Computed values

Hg4SSe2Te (Pmm2) was studied in PBEsol (remark: without LO-TO splitting), where its highest optical phonon frequency at Γ equals 223 cm-1.

Within r2SCAN, CsRbH<sub>4</sub>N<sub>2</sub> (Pm, monoclinic) (fixed CsKH<sub>4</sub>N<sub>2</sub> cell) (remark: without LO-TO splitting) is found to have a highest optical phonon frequency at Γ of 3453 cm-1.

GeSc2Te4 (I-4m2) was studied in LDA (remark: without LO-TO splitting), where its highest optical phonon frequency at Γ equals 220 cm-1.

Within PET-MAD-S 1.6 (machine-learned potential), LiYTe<sub>2</sub> (R-3m, rhombohedral) (remark: without LO-TO splitting) is found to have a highest optical phonon frequency at Γ of 228 cm-1.

RbAl(NH2)4 (P4/n) was studied in r2SCAN+rVV10 (remark: without LO-TO splitting), where its highest optical phonon frequency at Γ equals 3552 cm-1. Measurements on it find a highest zone-centre phonon of 3400 cm⁻¹ (infrared spectroscopy).

Within PET-MAD-S 1.6 (machine-learned potential), GaBPAs (R3m, rhombohedral) (remark: without LO-TO splitting) is found to have a highest optical phonon frequency at Γ of 705 cm-1.

NbCuNi<sub>6</sub> (Cmmm, orthorhombic) was studied in PBEsol (remark: without LO-TO splitting), where its highest optical phonon frequency at Γ equals 279 cm-1.

ZrTaAg<sub>8</sub> (Cmmm, orthorhombic) was studied in MACE-MPA-0 (machine-learned potential) (remark: without LO-TO splitting), where its highest optical phonon frequency at Γ equals 151 cm-1.

Within MACE-MPA-0 (machine-learned potential), ScPt<sub>2</sub>Ga (Cmcm, orthorhombic) (remark: without LO-TO splitting) is found to have a highest optical phonon frequency at Γ of 246 cm-1.

Within MACE-MPA-0 (machine-learned potential), MgAl<sub>2</sub>Te<sub>4</sub> (P4/nbm, tetragonal) (remark: without LO-TO splitting) is found to have a highest optical phonon frequency at Γ of 341 cm-1.

Within SevenNet-0+D3(BJ) (machine-learned potential), YScCu2O2Se2 (P4mm) (remark: without LO-TO splitting) is found to have a highest optical phonon frequency at Γ of 509 cm-1.

PbNi<sub>3</sub>(P<sub>2</sub>O<sub>7</sub>)<sub>2</sub> (P2<sub>1</sub>/c, monoclinic) was studied in r2SCAN+U (remark: without LO-TO splitting), where its highest optical phonon frequency at Γ equals 1210 cm-1.

Within PET-OMAD-S (machine-learned potential), LiAgTe (P-6m2, hexagonal) (remark: without LO-TO splitting) is found to have a highest optical phonon frequency at Γ of 174 cm-1.

TiCo2Al2 (R3m) was studied in EAM (force field) (remark: doubtful: it relaxed to a cell whose proportions differ from the given one's by over 8%; without LO-TO splitting), where its highest optical phonon frequency at Γ equals 299 cm-1.

Within SevenNet-l3i5 (machine-learned potential), LaAgMo2O8 (I-4) (remark: without LO-TO splitting) is found to have a highest optical phonon frequency at Γ of 826 cm-1.

1T-SnS<sub>2</sub> was studied in AM05 (remark: it relaxed far from the starting structure; without LO-TO splitting), where its highest optical phonon frequency at Γ equals 350 cm-1. In experiments on SnS2 (P-3m1), the highest zone-centre phonon is 339 cm⁻¹ (single crystal, room-temperature far-infrared reflectivity).

Within PBEsol, MnGa2Al6 (P-62m) (remark: without LO-TO splitting) is found to have a highest optical phonon frequency at Γ of 329 cm-1.

Within LDA, LiScSn<sub>2</sub>O<sub>6</sub> (R3, rhombohedral) (remark: without LO-TO splitting) is found to have a highest optical phonon frequency at Γ of 666 cm-1.

Zr<sub>4</sub>C<sub>2</sub>AsSe (P-6m2, hexagonal) was studied in MACE-MPA-0 (machine-learned potential) (remark: without LO-TO splitting), where its highest optical phonon frequency at Γ equals 420 cm-1.

MnIr<sub>2</sub> (Cmmm, orthorhombic) ([010] axis strained uniaxially by +2.4%) was studied in PBEsol (remark: without LO-TO splitting), where its highest optical phonon frequency at Γ equals 250 cm-1.

CuI (C2/m, monoclinic) was studied in r2SCAN+D3(BJ) (remark: without LO-TO splitting), where its highest optical phonon frequency at Γ equals 241 cm-1. In experiments on CuI (F-43m), the highest zone-centre phonon is 126 cm⁻¹ (300 K, inelastic neutron scattering).

Within HSE06, Ti<sub>2</sub>Ta<sub>2</sub>C<sub>3</sub> (C2/m, monoclinic) (remark: without LO-TO splitting) is found to have a highest optical phonon frequency at Γ of 722 cm-1.

Within GFN1-xTB (tight binding), Al<sub>4</sub>BAs<sub>5</sub> (I-4m2, tetragonal) (remark: without LO-TO splitting) is found to have a highest optical phonon frequency at Γ of 539 cm-1.

Within r2SCAN+U, CrO (Cccm, orthorhombic) (remark: without LO-TO splitting) is found to have a highest optical phonon frequency at Γ of 673 cm-1.

In<sub>4</sub>P<sub>2</sub>AsSb (P3m1, trigonal) ((0001) biaxial strain, ε<sub>∥</sub> = -3%, ε<sub>⊥</sub> = 0) was studied in PBEsol (remark: without LO-TO splitting), where its highest optical phonon frequency at Γ equals 332 cm-1.

Within PET-OMat-S (machine-learned potential), LaScPtFeZn<sub>4</sub> (Amm2, orthorhombic) (remark: without LO-TO splitting) is found to have a highest optical phonon frequency at Γ of 219 cm-1.

IrGe (P2<sub>1</sub>3, cubic) was studied in PET-MAD-S 1.6 (machine-learned potential) (remark: without LO-TO splitting), where its highest optical phonon frequency at Γ equals 216 cm-1.

Within r2SCAN, ZnSe<sub>2</sub>O<sub>5</sub> (Pbcn, orthorhombic) (remark: without LO-TO splitting) is found to have a highest optical phonon frequency at Γ of 895 cm-1.

CoGe (P6/mmm, hexagonal) was studied in MACE-MPA-0 (machine-learned potential) (remark: without LO-TO splitting), where its highest optical phonon frequency at Γ equals 323 cm-1.

Cs<sub>3</sub>LaY<sub>2</sub>S<sub>6</sub> (Cm, monoclinic) (fixed Cs<sub>3</sub>LaSc<sub>2</sub>S<sub>6</sub> cell) was studied in PBEsol (remark: without LO-TO splitting), where its highest optical phonon frequency at Γ equals 281 cm-1.

TaWSe3Te (P3m1) (+3% biaxial strain in the (0001) plane, other dimensions held) was studied in r2SCAN+rVV10 (remark: without LO-TO splitting), where its highest optical phonon frequency at Γ equals 280 cm-1.

Rb<sub>2</sub>NaInI<sub>4</sub> (P2/m, monoclinic) (ε<sub>biax</sub> = +0.75% in the (100) plane) was studied in r2SCAN (remark: without LO-TO splitting), where its highest optical phonon frequency at Γ equals 110 cm-1.